Computed values

r2SCAN+rVV10 predicts that ludlockite PbFe₄As₁₀O₂₂ (remark: not the ground state) has a unit-cell edge length a of 9.818 Å, a length of lattice vector b of 10.35 Å, a unit-cell parameter c of 11.88 Å, a mass per unit volume of 4.687 g/cc, a mean nearest-neighbour distance of 1.818 Å and a min. Pb–1NN distance of 2.520 Å. Experimentally, it has a = 10.41, b = 11.95, c = 9.86 Å (X-ray diffraction, on the paper's own axes) and a density of 4.4 g/cm³ (ludlockite, measured specific gravity).